DFT (PBEsol) gives the (10-10) surface of NiZnGa2 in P-3m1 (13.3 Å film) an electron work function of 4.27 eV.

HSE06 defect energies in mass-action equilibrium gives magnesium-doped CuGaO2 with a dopant concentration of 10^19.7 cm⁻³, grown at 650 °C with anion and copper shares of 0.55 and 1 respectively a log₁₀(p/cm⁻³) of 17.37.

r²SCAN+rVV10 predicts that SeO2 in P63/m has a volume per atom of 16.2 Å3/atom. In experiments on SeO2 (P42/mbc), the volume is 14.75 Å³/atom (286 K, diffraction).

DFT (PBEsol) gives BCaNNi in P4/nmm, tetragonal (cell parameters taken from LaNiBN) a mean nearest-neighbour distance of 1.838 Å and a Ca-site bond length averaged over the 13 nearest neighbours of 2.860 Å.